Bulk modulus: calculated and measured

### CeSiO4 (I41/amd)
| source | value | notes |
|---|---|---|
| experiment | 171 GPa | zircon, powder, 300 K, high-pressure synchrotron XRD |
| r2SCAN meta-GGA | 168 GPa | calculated |
| HSE06 hybrid DFT | 177 GPa | calculated |
| DFT (PBE) | 147 GPa | calculated |

### NaCl-type SnTe
| source | value | notes |
|---|---|---|
| experiment | 43.5 GPa | cubic, 300 K |
| experiment | 37.8 GPa | isotropic average of measured elastic constants |
| experiment | 42 GPa | rock-salt |
| DFT (PBE) | 40.95 GPa | calculated |
| PBE0 | 43.5 GPa | calculated |
| DFT (PBEsol) | 47.62 GPa | calculated |

### melonite (NiTe2)
| source | value | notes |
|---|---|---|
| experiment | 53.3 GPa | synchrotron powder XRD at room temperature |
| r2SCAN meta-GGA | 44 GPa | calculated |
| PBE+D3(BJ) | 70.19 GPa | calculated |
| DFT (PBEsol) | 64.96 GPa | calculated |

### CrH (P63/mmc)
| source | value | notes |
|---|---|---|
| experiment | 248 GPa | 298 K, DAC XRD compression |
| r2SCAN meta-GGA | 84 GPa | calculated |

### LaAgSb2 (P4/nmm)
| source | value | notes |
|---|---|---|
| experiment | 67.5 GPa | tetragonal ZrCuSiAs-type, powder, 300 K, synchrotron XRD under pressure |
| experiment | 74 GPa | powder, synchrotron XRD in a diamond anvil cell |
| r2SCAN meta-GGA | 64 GPa | calculated |
| DFT (PBEsol) | 70.58 GPa | calculated |
| PET-OMat-S (machine-learned potential) | 58.3 GPa | calculated |

### B31 NiSi
| source | value | notes |
|---|---|---|
| experiment | 165 GPa | powder, 300 K, synchrotron X-ray diffraction in a diamond anvil cell |
| DFT (PBE) | 166.5 GPa | calculated |
| r2SCAN meta-GGA | 181 GPa | calculated |
| r2SCAN+rVV10 | 185 GPa | calculated |

### antiperovskite MgNi3C
| source | value | notes |
|---|---|---|
| experiment | 156.9 GPa | powder, synchrotron XRD in a diamond anvil cell to 32 GPa |
| DFT (PBEsol) | 194 GPa | calculated |
| DFT (PBE) | 174.3 GPa | calculated |
| r2SCAN meta-GGA | 188 GPa | calculated |

### orthorhombic perovskite CaCrO3
| source | value | notes |
|---|---|---|
| experiment | 189 GPa | perovskite, 298 K, high-pressure x-ray diffraction |
| DFT (PBE) | 181 GPa | calculated |
| r2SCAN meta-GGA | 196 GPa | calculated |
| DFT (PBEsol) | 200 GPa | calculated |

### B2 CsBr
| source | value | notes |
|---|---|---|
| experiment | 16.7 GPa | - |
| experiment | 15.6 GPa | cubic, single crystal, 298 K, from single-crystal elastic constants |
| experiment | 15.8 GPa | 295 K, average of room-temperature measurements in Landolt-Börnstein |
| HSE06 hybrid DFT | 13.3 GPa | calculated |
| DFT (PBE) | 12.3 GPa | calculated |
| DFT (PBEsol) | 15.87 GPa | calculated |

### ZnMn2O4 (I41/amd)
| source | value | notes |
|---|---|---|
| experiment | 197 GPa | powder, high-pressure X-ray diffraction |
| r2SCAN meta-GGA | 157 GPa | calculated |
| r2SCAN+U | 157 GPa | calculated |

### BaFe2As2 (I4/mmm)
| source | value | notes |
|---|---|---|
| experiment | 65.7 GPa | tetragonal ThCr2Si2-type, 300 K, high-pressure synchrotron powder XRD |
| r2SCAN meta-GGA | 60 GPa | calculated |

### alamosite (PbSiO3)
| source | value | notes |
|---|---|---|
| experiment | 52 GPa | synchrotron X-ray diffraction in a diamond anvil cell with helium |
| r2SCAN+rVV10 | 55 GPa | calculated |

### 2H-SnS2 (P-3m1)
| source | value | notes |
|---|---|---|
| experiment | 27.9 GPa | - |
| experiment | 29 GPa | berndtite, single crystal, isothermal, linear P-V fit to 5 GPa, static compression |
| DFT-LDA | 41.81 GPa | calculated |
| r2SCAN meta-GGA | 25 GPa | calculated |
| PBE0 | 17.8 GPa | calculated |

### WS2 (P63/mmc)
| source | value | notes |
|---|---|---|
| experiment | 61 GPa | - |
| PET-OMat-S+D3(BJ) (machine-learned potential) | 60.56 GPa | calculated |
| PET-MAD-S 1.6+D3(BJ) (machine-learned potential) | 70.75 GPa | calculated |
| DFT-LDA | 61.91 GPa | calculated |

### superhydrous phase B (Mg10Si3O14(OH)4) (Pnnm)
| source | value | notes |
|---|---|---|
| experiment | 142.6 GPa | superhydrous phase B, 300 K, pressure derivative 5.8, quartz pressure standard, diamond anvil cell compression |
| r2SCAN meta-GGA | 152 GPa | calculated |